DFT results

[GFN1-xTB (tight binding)] B₂NP in P3m1 (remark: without LO-TO splitting): highest-frequency Γ mode without LO–TO splitting = 938 cm-1
[PBEsol on HSE06 bands + spin-orbit coupling] Ca2ZnN2 in I4/mmm: hole mobility at room temperature averaged over x, y and z = 31.36 cm² V⁻¹ s⁻¹, μ_h in the basal plane at room temperature = 39.16 cm² V⁻¹ s⁻¹, hole mobility along the c axis at room temperature = 15.77 cm² V⁻¹ s⁻¹
[DFT (PBEsol)] C15 ZrV₂ in Fd3̄m, in the ZrMo₂ lattice: density of states within about 0.2 eV of the Fermi energy = 2.482 states/eV per atom
[PET-OMat-S (machine-learned potential)] ZrGeSi₂O₈ in P2/m, biaxially strained by -1% in the (100) plane: average volume per atom = 9.6 Å^3/atom
[DFT (r2SCAN)] YMg₃Al₅Si₃N₁₂ in P1: high-frequency dielectric constant = 4.38, min. optical phonon freq. (Γ point) = 125 cm-1, max. Gamma-point phonon frequency (incl. LO/TO splitting) = 1028 cm-1, average frequency of the IR-active modes = 385 cm-1
[PET-OMAD-S (machine-learned potential)] ordered Ta₀.₅Nb₀.₅C in P4/mmm (remark: without LO-TO splitting): highest-frequency Γ mode without LO–TO splitting = 606 cm-1
[DFT (r2SCAN)] ScRh6P4 in P-6m2: E_form = -0.94 eV/atom
[PET-MAD-S 1.6 (machine-learned potential)] HfTiC in Cmmm (remark: without LO-TO splitting): highest-frequency Γ mode without LO–TO splitting = 608 cm-1
[r²SCAN+U] SrMnTc₂O₆ in R3: maximum local magnetic moment = 4.24 μB, magnetic polarization J = 0.49 T
[PET-MAD-S 1.6 (machine-learned potential)] B₃N₂As in I4̄m2, biaxially strained by +0.8% in the (001) plane: strain energy = 1.255 meV atom⁻¹, average in-plane stress (tensile positive) = 3.130 GPa
[DFT (PBEsol)] CaF2 in Fm-3m: average volume per atom = 13.3 Å^3/atom; vs experiment: volume 13.58 Å³/atom (diffraction)
[r²SCAN+rVV10] YC6Te in P3m1: calculated band gap = 0.00 eV
[r²SCAN+rVV10, from the optical spectrum] KAc5Te6S6 in Pmm2: intraband plasma frequency = 5.19 eV
[PBE+U] CrAsO4 in P-421m: mass density = 5.31 g/cm³
[WC] Mo, (111)-oriented film, slab thickness of about 13 Å: density of states within about 0.2 eV of the Fermi energy = 0.848 states/eV per atom
[hybrid DFT (HSE06)] Cu3TaTeSe3 in R3m: calculated band gap = 2.18 eV